Computed values

When Ba2Sr2Hf3ZrO12 (space group P-1) is calculated with MACE-MPA-0+D3(BJ) (machine-learned potential), the bulk modulus is 158 GPa.
When tetragonal VLaO4 is calculated with PBEsol, the bulk modulus is 116 GPa. As measured, VLaO4 (I41/amd) has a bulk modulus of 93 GPa (nanostructure, high-pressure XRD).
When PdZnF6 (space group No. 148) is calculated with r2SCAN, the bulk modulus is 42 GPa.
When Sn2CuAg (space group No. 164) is calculated with revPBE, the bulk modulus is 59 GPa.
When NbTaC2 (space group No. 123) is calculated with PBE, the bulk modulus is 314 GPa.
We ran r²SCAN+U on NiLiO2 (space group No. 12) and found that its bulk modulus is 136 GPa.
We ran r2SCAN on RhBe3 (space group P63/mmc) and found that its bulk modulus is 169 GPa.
When rutile GeO2 is calculated with r²SCAN+rVV10, the bulk modulus is 259 GPa. In experiments on it, the bulk modulus is 258 GPa (rutile, K' fixed at 7).
When B2 GaCo (space group No. 221) is calculated with MACE-MPA-0 (machine-learned potential), the bulk modulus is 178 GPa.
We ran LDA on PbZnY (space group No. 216) and found that its bulk modulus is 64 GPa.
When fcc Pd is calculated with PBEsol, the bulk modulus is 208 GPa. As measured, Pd (Fm-3m) has a bulk modulus of 195.4 GPa (0 K, low-temperature limit).
When Y2PS (space group No. 123) is calculated with PET-OMAD-S (machine-learned potential), the bulk modulus is 94 GPa.